{"formula": "trigonal Bi2Ge2S5", "sg": "No. 164", "case": "vacancy on the S sublattice, 1a site (0, 0, 0), most favorable growth conditions for the defect", "xc": "r2SCAN+rVV10 with HSE06 band edges", "remark": "further charges may be stable; By its imaginary polar vibration the perfect crystal would distort at 0 K, and these numbers are for the undistorted form", "E_f(q = +2, EF = E_VBM) [eV]": -1.57, "E_f(q = +1, EF = E_VBM) [eV]": -0.59, "E_f(q = 0, EF = E_VBM) [eV]": 0.40}
{"formula": "orthorhombic ZnDyCsTe3", "sg": "No. 63", "xc": "r2SCAN+rVV10", "average volume per atom [Å^3/atom]": 35.4, "experiment": "volume 35.46 Å³/atom (153 K, diffraction)"}